* triclinic KH2PO4 (P1): r2SCAN+rVV10 cell volume per atom 12.8 Å^3/atom; vs experimental value: KH2PO4 (Fdd2): volume 11.85 Å³/atom (diffraction)
* rhombohedral TlLuOS (R-3m): r2SCAN+rVV10 cell volume per atom 20.4 Å^3/atom
* AgAu(CN)4 (P2/c): r2SCAN meta-GGA ρ 3.46 g/cm^3, decomposition energy ΔEd (compound minus competing phases) 586 meV atom⁻¹, atomisation energy per atom 5.03 eV atom⁻¹
* cubic La6AlInN2 (Fm-3m): optB88-vdW E_form -0.90 eV atom⁻¹
* alpha-LiGaO2: PBE0 theoretical direct gap Eg^dir 6.88 eV, ρ 5.13 g/cm^3, decomposition energy ΔEd (compound minus competing phases) 61 meV atom⁻¹; vs experimental value: LiGaO2 (Pna21): band gap 5.6 eV (powder, optical band gap); LiGaO2 (orthorhombic, point group mm2, Pna21): density 4.187 g/cm³ (single crystal)
* monoclinic In3Cu5O4 (C2/m): r2SCAN meta-GGA E_form -0.47 eV atom⁻¹
* rhombohedral ScAlN2 (R-3m), (0001) plane strained biaxially by -0.8%: DFT-LDA cell volume per atom 9.4 Å^3/atom
* CuIn (P6/mmm): r2SCAN meta-GGA magnetic moment 0.00 μ_B/atom
* rhombohedral GeIn2Te4 (R-3m), 2D form, 2-layer-thick film: rev-vdW-DF2 (remark: doubtful) cleaving energy 0.34 J/m^2
* monoclinic TiTa2O7 (C2/c): GGA-PBE ρ 7.35 g/cm^3, decomposition energy ΔEd (compound minus competing phases) 33 meV atom⁻¹, atomisation energy per atom 7.21 eV atom⁻¹
* orthorhombic VOsP (Pnma), NSP calculation: r2SCAN meta-GGA ρ 11.45 g/cm^3, atomisation energy per atom 5.94 eV atom⁻¹, electronic density of states at the Fermi level N(EF) 0.49 per eV per atom
* rhombohedral KZrS2 (R-3m): GGA-PBE ρ 3.56 g/cm^3, decomposition energy ΔEd (compound minus competing phases) 12 meV atom⁻¹, atomisation energy per atom 4.83 eV atom⁻¹, electronic density of states at the Fermi level N(EF) 0.42 per eV per atom
* triclinic BeHfF6 (P1): r2SCAN meta-GGA εs 7.5
* triclinic Rb3Mg(PH2)2(PO4) (P-1): r2SCAN meta-GGA E_form -1.45 eV atom⁻¹
* monoclinic Cs2FeGaS4 (C2), (001) plane strained biaxially by +3%: GGA-PBE maximum site-projected spin moment 3.360 μB
* MgS (P42/mnm): r2SCAN meta-GGA cell volume per atom 23.6 Å^3/atom; vs experimental value: MgS (Fm-3m): volume 17.61 Å³/atom (diffraction)